First-principles data

* rock salt-type HfN(110)/Bi(0001) interface: r²SCAN+rVV10 work of separation 1.33 J m⁻², metal–substrate work of adhesion Wa (not exceeding 2σ_metal) 0.62 J m⁻², θc 0 degrees, interfacial separation 2.64 angstrom
* monoclinic NbO8Ti3 (space group P2/m): r²SCAN+U (remark: metallic, and in good metals electrons carry most of the heat) B/G ratio 2.09, longitudinal sound velocity 8.73 km/s, shear sound velocity 4.71 km/s, average speed of sound 5.26 km/s, Debye temperature 709 K, minimum lattice thermal conductivity 2.1 W m⁻¹ K⁻¹
* rhombohedral Se3Sn2 (space group R-3m), fixed Sn2Te3 cell: DFT (LDA) softest optical mode frequency at q = 0 (negative if unstable) 46.20 cm⁻¹
* orthorhombic Mo2O12Y5 (space group Pmn21): r²SCAN+U elastic tensor component C11 286 GPa, elastic tensor component C12 128 GPa, elastic tensor component C13 91.3 GPa, elastic tensor component C22 277 GPa, elastic tensor component C23 110 GPa, elastic tensor component C33 238 GPa
* tetragonal Ag2GeMgS4 (space group I-4), antimony incorporated on the germanium sublattice: r²SCAN with HSE06 band edges ε(0/+) − Ev 1.35 eV, Ec − ε(0/+) 1.08 eV, ε(−/0) − Ev 1.79 eV, Ec − ε(−/0) 0.64 eV
* CdSb2O4 (space group C2/m): r²SCAN+rVV10 shifted to the HSE06 gap refractive index at 589 nm in a direction 5° from the a axis 2.19, index of refraction at 589 nm almost perpendicular to the ab-plane 2.24, refractive index for 589 nm light polarised parallel to the b-axis 2.35
* monoclinic AsCa2SbZn (space group P21/m): r²SCAN+rVV10 electron effective mass for density of states calculations 2.1 m0, effective conduction band density of states (300 K) 7.6e+19 per cm³, energy offset of the second conduction band from the first 0.00 eV, effective hole mass 0.22 m0, density of states effective mass of holes 0.34 m0, effective density of states for holes at room temperature 5e+18 per cm³
* tetragonal Ag2GeP2 (space group I-42d): DFT (r2SCAN) Vzz at the Ag nucleus 14.6 ×10²¹ V/m², asymmetry parameter of the electric field gradient at Ag 0.07, Vzz at the Ge nucleus 4.93 ×10²¹ V/m², asymmetry parameter of the electric field gradient at Ge 0.00, abs(CQ) for Ge 23.4 MHz, highest zero-field quadrupole resonance frequency of the Ge nuclei 3.89 MHz
* LiVO2(TeO3) (space group P212121): r²SCAN shifted to the HSE06 gap refractive index along the a axis at 589 nm 2.17, refractive index for 589 nm light polarised parallel to the b-axis 2.15, refractive index along the c axis at 589 nm 2.30
* monoclinic As2GeSr2 (space group P21/c): r²SCAN+rVV10 ⟨q_Bader⟩(Sr) 1.42 e, ⟨q_Bader⟩(Ge) -0.10 e, ⟨q_Bader⟩(As) -1.37 e
* monoclinic ordered Ga0.2In0.8As0.2Sb0.8 (space group Cm): DFT (r2SCAN) ΔEf -0.26 eV per atom
* Bi2O2Se(103) covered by Mg3P2(110): r²SCAN+rVV10 with HSE06 band edges Ev(film) - Ev(substrate) -0.07 eV
* tetragonal ordered IrGa0.2Al0.8 (space group P4/mmm): LAK (remark: doubtful: it includes the strain energy of another functional's geometry) ΔEf -0.95 eV per atom
* monoclinic Br6Ca2Mn (space group C2/m): r²SCAN+U+rVV10 ΔEf -1.94 eV per atom
* Re(10-10) contact on BaTe3(100): r²SCAN+rVV10 with HSE06 band edges (remark: this method failed a lab check: a barrier's change between two metals on one substrate) barrier height ΦBn 1.00 eV, barrier height ΦBp 0.38 eV
* hexagonal CuSbY (space group P-6m2), elements: metals: DFT (r2SCAN) (remark: another defect is cheaper) ΔE for the lowest-energy site swap of two unlike atoms 1.99 eV
* rhombohedral GeSe: r²SCAN+D4 cell volume per atom 23.2 Å^3/atom; vs expt.: GeSe (Pnma): volume 22.57 Å³/atom (diffraction)
* tetragonal CeLaPt8 (space group P4/mmm), superlattice, 1/1 stacking: DFT (LDA) near-Fermi-level density of states (DOS, window half-width ≈ 0.4 eV) 1.427 states/eV per atom
* orthorhombic C2MnY (space group Cmcm), partner: Al(111), face: (0 0 1): DFT (r2SCAN) r2SCAN work of adhesion to Al(111) 2.57 J m⁻²
* orthorhombic AlLa3O (space group Cmcm): HSE12s near-Fermi-level density of states (DOS, window half-width ≈ 0.4 eV) 0.710 states/eV per atom
* triclinic O2V (space group P-1): r²SCAN+U elastic tensor component C45 -6.6 GPa, elastic tensor component C46 2.9 GPa, elastic tensor component C56 -4.8 GPa
* cubic Ge6Rh7Sc4 (space group Im-3m): DFT (r2SCAN) energy release (−ΔE) on reactive uptake of N2 3.97 eV per molecule, first-step N2 uptake by mass 3.7 %
* monoclinic Fe2Nb5Se20V (space group Pm): r²SCAN+rVV10 ΔEf -0.72 eV per atom
* brookite O2Ti: TASK calculated minimum direct band gap 3.158 eV; vs expt.: band gap 3.2 eV (brookite)